| Crystal | Symmetry | System | Method | Volume per atom [Å^3/atom] | experimental value |
|---|---|---|---|---|---|
| Mo₃ZrCN₃ | P3m1 | - | SevenNet-l3i5 (machine-learned potential) | 10.8 | - |
| W₄HfO₁₂ | I4/mmm | - | r²SCAN+U | 12.7 | - |
| TiTa₂Si₃C₆ | P3m1 | +2% biaxial strain in the (11-20) plane | DFT (PBEsol) | 12.3 | - |
| Ga₃Zn₃Ag₂ | R32 | - | DFT (PBEsol) | 15.8 | - |
| LaAu2GaAl | P4/nmm | - | r2SCAN meta-GGA | 20.8 | - |
| Bi₂MgCaCs₂ | P4̄m2 | - | HSE06 hybrid DFT | 42.2 | - |
| SiP | R3m | - | r²SCAN+rVV10 | 20.6 | SiP (Cmc21): volume = 20.64 Å³/atom (293 K, diffraction) |
| Pt₃ZnO₇ | P2/m | - | r²SCAN+U | 11.5 | - |
| NbRbO₂ | Pma2 | - | r²SCAN+rVV10 | 21.9 | - |
| Zr2B | R-3m | - | r2SCAN meta-GGA | 18.8 | - |
| ZnEuCsO₃ | Cmcm | - | r2SCAN meta-GGA | 18.8 | - |
| hexagonal zirconium monoxide | P6̄2m | - | DFT (PBEsol) | 12.6 | ZrO (Fm-3m): volume = 12.33 Å³/atom (diffraction) |